First-principles data

We ran HSE06 on the (001) surface plane of piemontite (Ca2MnAl2Si3O12(OH)) (terminated by Ca (out of CaO) over 2 O, 2 O (out of O2H), SiO, Si, Mn, O, CaO, O, O, Si, 2 O, 2 Al, 2 O, Si, O, O, CaO, O, Mn, Si, SiO, O2H, 2 O, O, CaO and 2 Al, from the bulk band edges) and found that its CBM depth below vacuum is 3.25 eV.
When Heusler Pd2MnSb (Fm-3m) is calculated with r2SCAN, the Pd magnetic moment is 0.07 Bohr magnetons and the Mn magnetic moment is 4.26 Bohr magnetons. In experiments on Pd2MnSb (Fm-3m), the ordered moment is 4.4 μB (for Mn, magnetic and neutron diffraction study).
When Ag3CoBr2Cl6 (P-1) is calculated with r2SCAN+U, the cell volume per atom is 24.7 Å3/atom.
When Ba2BiZnO6 (Fm-3m) is calculated with r2SCAN, the EFG V_zz (Ba) is 0.00 ×10²¹ V/m², the EFG V_zz (Bi) is 0.00 ×10²¹ V/m², the EFG V_zz (Zn) is 0.00 ×10²¹ V/m², the EFG V_zz (O) is 13.4 ×10²¹ V/m², the η of the EFG at O is 0.00 and the O quadrupolar coupling constant C_Q (absolute value) is 8.31 MHz.
When Li4MnCr3(PO4)4 (Pm) is calculated with r2SCAN+U, the electron effective mass m* is 2.80 m_e.
When Zn2GaSiAs4 (I-42m) is calculated with r2SCAN, the d_NN(Si–As) is 2.37 angstrom, the d_NN(Zn–As) is 2.44 angstrom and the d_NN(Ga–As) is 2.45 angstrom.
When Sr2GaSbTe5 (Cmc2_1) is calculated with r2SCAN with spin–orbit coupling, the spin-orbit-induced spin splitting in the valence band is 52 meV, the conduction-band spin splitting is 17 meV and the linear spin-splitting coefficient of the conduction band is 0.87 eV Å.
When a S substitutional on O in melt-quenched amorphous Nb28.57O71.43 (site-averaged) is calculated with HSE06 (remark: this method failed its lab check; a learned potential made the glass), the (+2/0) CTL above the VBM is 2.66 eV and the (+2/0) CTL below the CBM is 1.65 eV.
We ran r2SCAN with HSE06 band edges on an In substitutional on Cd in Cu2CdGeSe2S2 (C2) and found that its (+1/0) CTL above the VBM is 1.19 eV and its (+1/0) CTL below the CBM is 0.01 eV.
When NaTlF4 (P3121) is calculated with r2SCAN, the mean onsite force constant of the sodium atoms is 43 N/m, the mean onsite force constant of the thallium atoms is 255 N/m and the mean onsite force constant of the fluorine atoms is 93 N/m.
When H in an interstitial position in tetradymite-type Sb2Te2Se (under the most favorable growth conditions for the defect) is calculated with r2SCAN+rVV10 with HSE06 band edges, the E_f(q = +1, E_F = E_VBM) is 1.56 eV, the E_f(q = 0, E_F = E_VBM) is 1.91 eV and the E_f(q = -1, E_F = E_VBM) is 2.33 eV.
When C7H8AuBrN2 (P-1) is calculated with r2SCAN+rVV10, the elastic stiffness C45 is 1.3 GPa, the elastic stiffness C46 is -1.6 GPa and the elastic stiffness C56 is 1.4 GPa.
We ran r2SCAN on YSi3 (I4/mmm) (calculated at 600 K) (remark: metallic, and in good metals electrons carry most of the heat; by r2SCAN, their part is 19 W/(m K) at 300 K; the lattice part leaves out scattering by electrons, so may be too high) and found that its κ_L is 1.7 W/mK, its isotopically pure lattice thermal conductivity is 1.7 W/mK, its κ_L at 100 nm grain size is 1.5 W/mK, its thermal diffusivity due to phonons is 0.76 mm²/s, its volumetric heat capacity at constant volume is 2.28 MJ/(m³ K) and its heat-capacity-weighted mean anharmonic linewidth relative to frequency (%) is 5.3.
When AcHf4N6 (Cmcm) is calculated with r2SCAN, the shear modulus is 134 GPa and the E-modulus is 333 GPa.
When a Be–Mg defect pair (Be(B)–Mg(B)) in boron nitride (F-43m) is calculated with HSE06, the binding energy E_b (Fermi energy at the valence band edge, > 0 is attractive) is 0.94 eV, the binding energy E_b (Fermi energy at mid-gap, > 0 is attractive) is -0.76 eV, the binding energy E_b (Fermi energy at the conduction band edge, > 0 is attractive) is -0.76 eV and the binding energy E_b (neutral pair from neutral constituents, > 0 is attractive) is 1.01 eV.
When V2MoRh (Cmcm) is calculated with r2SCAN, the Curie point is 170 K, the mean-field estimate of the ordering temperature is 199 K, the Curie–Weiss temperature is 199 K and the magnon band width is 277 meV.
We ran r2SCAN+rVV10 with HSE06 band edges on Sn on Bi's site in skippenite (Bi2TeSe2) (R-3m) (remark: further charges may be stable) and found that its no-phonon line energy for electron trapping by the defect in charge state 0 is 0.72 eV, its relaxation energy for electron capture in charge state 0 is 0.23 eV, its avg. phonon energy (e⁻ capture at q = 0) is 15 meV, its lower bound on the electron–phonon coupling strength (Huang–Rhys S) for electron capture at defect charge 0 is 14.6, its classical barrier for electron capture by multiphonon emission at a center of charge 0 is 0.27 eV and its peak photon energy emitted if electron capture by the 0 charge state is radiative is 0.49 eV.
We ran r2SCAN+U on K2NpBr2Cl4 (I4/mmm) and found that its formation energy relative to the convex hull is 36 meV atom⁻¹ and its density ρ is 3.51 g/cm^3.
We ran LDA on K3Tl2AuO2Te (P-4m2) and found that its hole effective mass (harmonic mean over directions) is 0.731 m_e.
When an O vacancy defect in La2MgO4 (I4/mmm) (at (0, 0, 0.18), Wyckoff 4e, for the growth condition that minimizes the defect's E_f) is calculated with r2SCAN with HSE06 band edges (remark: further charges may be stable; The perfect crystal gains by a distortion that a defect or a carrier set off in another calculation, so it is probably unstable at 0 K, and these numbers are for the undistorted form), the E_f(q = +2, E_F = E_VBM) is -6.49 eV.
We ran DD-RSH-CAM on an O vacancy defect in KTaP2O6(P2O7) (P2_12_12_1) (on the 4a site, fractional coordinates 0.1, 0.4, 0.92) (remark: further charges may be stable) and found that its (+2/0) CTL above the VBM is 4.18 eV and its (+2/0) CTL below the CBM is 3.88 eV.
We ran r2SCAN with spin–orbit coupling on Ca5GaCl5 (C2/m) and found that its electronic band gap at the r2SCAN+SOC level is 0.65 eV.
When Zr5Ni2Pt (P-4m2) is calculated with HSE06, the calculated energy gap is 0.00 eV.
We ran r2SCAN on Y6AgGa2 (Immm) and found that its real relative permittivity (n² − k²) at 633 nm is -0.92 and its imaginary part of the relative permittivity at 633 nm is 15.